DFT results

Within GGA-PBEsol, CaMgSi (F-43m) is found to have an atomic volume of 25 Å^3/atom. When CaMgSi (Pnma) is measured, the volume is 22.68 Å³/atom (100 K, diffraction).

Li5F2 (R-3m, rhombohedral) was studied in r2SCAN+rVV10, where its atomic volume equals 13 Å^3/atom.

LaScS2 (P4/mmm) was studied in r2SCAN+SOC, where its atomic volume equals 22 Å^3/atom.

TiMnIrRu (P42/mmc) was studied in r2SCAN+rVV10, where its atomic volume equals 14 Å^3/atom.

Within r²SCAN, V3Mn4Ge (Pmmm, orthorhombic) is found to have an atomic volume of 14 Å^3/atom.

Within PET-MAD-S 1.6 (machine-learned potential), WIr5 (Amm2, orthorhombic) is found to have an atomic volume of 15 Å^3/atom.

Within r²SCAN, MnPt2Zn6 (C2/m, monoclinic) is found to have an atomic volume of 14 Å^3/atom.

Ga3BN3As (P3m1) was studied in GGA-PBEsol, where its atomic volume equals 12 Å^3/atom.

Within HSE06+D3, PbBi7O8Cl8 (I4mm, tetragonal) is found to have an atomic volume of 18 Å^3/atom.

Within r2SCAN+rVV10, defect chalcopyrite CdIn2Te4 (I-4) is found to have an atomic volume of 35 Å^3/atom. In experiments on it, the volume is 34.10 Å³/atom (diffraction).

Within r²SCAN, Hf3ZrO2S2 (P3m1, trigonal) is found to have an atomic volume of 14 Å^3/atom.

Within GGA-PBEsol, CaPbSn2O6 (Fm-3m, cubic) is found to have an atomic volume of 13 Å^3/atom.

FeCu4In (F-43m, cubic) was studied in LDA (remark: not the ground state), where its atomic volume equals 13 Å^3/atom.

Within r²SCAN, AgAl5 (P4/mmm, tetragonal) is found to have an atomic volume of 16 Å^3/atom.

HgZnGa3As3Se2 (R3m, rhombohedral) was studied in r2SCAN+rVV10, where its atomic volume equals 24 Å^3/atom.

Within r²SCAN, ScRhAuSn (I-4m2, tetragonal) is found to have an atomic volume of 18 Å^3/atom.

Ba2RhBi6 (P-3m1, trigonal) was studied in r2SCAN+rVV10, where its atomic volume equals 31 Å^3/atom.

Pb4SSe2Te (R3m, rhombohedral) was studied in SOGGA11, where its atomic volume equals 29 Å^3/atom.

Within HSE, L12 AuAg3 (Pm-3m, cubic) is found to have an atomic volume of 18 Å^3/atom.

Within HSE12s, LiAu2SbS4 (I-4) is found to have an atomic volume of 23 Å^3/atom.

CsRb2Ag3BiSb (R3m, rhombohedral) was studied in GGA-PBEsol, where its atomic volume equals 34 Å^3/atom.

Within HSE, CsBiN (C2/m) (remark: doubtful: it relaxed to a cell whose proportions differ from the given one's by over 8%) is found to have an atomic volume of 43 Å^3/atom.

Within r2SCAN+rVV10, C12H13CdNO6S2 (P21) is found to have an atomic volume of 10 Å^3/atom.

Within GGA-PBEsol, ordered Hf0.5Zr1.5N (Amm2, orthorhombic) is found to have an atomic volume of 16 Å^3/atom.

Within r²SCAN, Zr5Rh (Cmmm, orthorhombic) is found to have an atomic volume of 21 Å^3/atom.

Within r²SCAN, RhPt3 (Cmmm) is found to have an atomic volume of 15 Å^3/atom.

Within r²SCAN, Y3MnC3 (Cmcm, orthorhombic) is found to have an atomic volume of 16 Å^3/atom.

Within r²SCAN, SrMgAl2 (Cmcm, orthorhombic) is found to have an atomic volume of 25 Å^3/atom.

CdSnS (P3m1, trigonal) was studied in GGA-PBEsol, where its atomic volume equals 23 Å^3/atom.

Within r2SCAN+U, MnGaIrO6 (C2/c) is found to have an atomic volume of 10 Å^3/atom.

Lu4Ni3Si2PI (P-6m2, hexagonal) was studied in r²SCAN, where its atomic volume equals 19 Å^3/atom.

Co2In (P63/mmc, hexagonal) was studied in OFR2, where its atomic volume equals 14 Å^3/atom.